Calculations on CsCa2Cr2H11 (cesium calcium chromium hydride) [#139] with HSE06 hybrid DFT yield a theoretical energy band gap of 4.39 eV.

Calculations on TlZnMoF6 [Imma] with HSE06 hybrid DFT yield a theoretical energy band gap of 3.22 eV.

Calculations on Ta2O5 (tantalum oxide) [#12] with HSE06 hybrid DFT (remark: doubtful: a label or description may not fit the structure that was computed) yield a theoretical energy band gap of 4.60 eV. In experiments on Ta2O5 (phase not stated), the band gap is 4.0 eV (n-type).

Calculations on C6O10N10F2 [#14] with HSE06 hybrid DFT yield a theoretical energy band gap of 3.91 eV.

Calculations on GaAl3N4 (gallium aluminum nitride) [#160] (-2% biaxial strain parallel to (0001)) with GW (G₀W₀@PBE) yield a theoretical energy band gap of 3.94 eV. As measured, Al0.75Ga0.25N (alloy, wurtzite, P63mc) has a band gap of 5.25 eV (film, 300 K, deep-UV photoluminescence).

With rVV10, we obtain for HfPd2Se6 (hafnium palladium selenide) [#12] a theoretical energy band gap of 0.00 eV.

With HISS+SOC, we obtain for the (001) surface of CsKO [C2/m] (6.8 Å film) a theoretical energy band gap of 1.95 eV.

Calculations on Ruddlesden-Popper Sr2TiO4 [I4/mmm] with HSE06 hybrid DFT yield a theoretical energy band gap of 3.52 eV. In experiments on Sr2TiO4 (I4/mmm), the band gap is 3.52 eV (powder, 295 K, diffuse reflectance).

Calculations on Sr-gehlenite (Sr2Al2SiO7) [#35] with HSE06 hybrid DFT yield a theoretical energy band gap of 5.84 eV. Experiment gives Sr2Al2SiO7 (tetragonal, P-421m) an optical gap of 5.72 eV (powder, host absorption edge, undoped, diffuse reflectance).

With HSE06 hybrid DFT, we obtain for K2UF6 (potassium uranium fluoride) [#189] a theoretical energy band gap of 3.56 eV.

With HSE06 hybrid DFT, we obtain for Hg2ZnS3 (mercury zinc sulfide) [#44] a theoretical energy band gap of 1.11 eV.

With r2SCAN meta-GGA, we obtain for ZrNbAs2 (zirconium niobium arsenide) [#187] a theoretical energy band gap of 0.00 eV.

Calculations on K4H3F [#221] with HSE06 hybrid DFT yield a theoretical energy band gap of 4.54 eV.

With HSE06 hybrid DFT, we obtain for Tl3Mn2USe6 [C2/m] a theoretical energy band gap of 1.16 eV.

With HSE06 hybrid DFT, we obtain for KScGeBr3Cl3 [#1] a theoretical energy band gap of 4.07 eV.

Calculations on Mg3Au [Pm-3n] with r2SCAN meta-GGA yield a theoretical energy band gap of 0.00 eV.

Calculations on intermetallic TaAuAl [#194] with HSE06 hybrid DFT yield a theoretical energy band gap of 0.00 eV.

With GW (G₀W₀@r2SCAN), we obtain for CsH5P2O6 [C2/c] a theoretical energy band gap of 10.10 eV.

With HSE06 hybrid DFT, we obtain for the (100) surface of Sc4SiSe3 [#139] (10.8 Å slab) a theoretical energy band gap of 0.00 eV.

With r2SCAN0, we obtain for C5H13N3O3 [#2] (+2% biaxial strain in (001), no Poisson relaxation) a theoretical energy band gap of 6.78 eV.

With HSE06 hybrid DFT, we obtain for chalcopyrite BeGeP2 a theoretical energy band gap of 1.61 eV.

Calculations on Ca3PBr3 [#221] with SCAN yield a theoretical energy band gap of 2.03 eV.

With HSE06+D3(BJ), we obtain for CdI2-type SnSe2 a theoretical energy band gap of 1.02 eV. In experiments on it, the band gap is 1.0 eV (n-type).

With HSE06 hybrid DFT, we obtain for Ti4Se3S [#5] a theoretical energy band gap of 0.00 eV.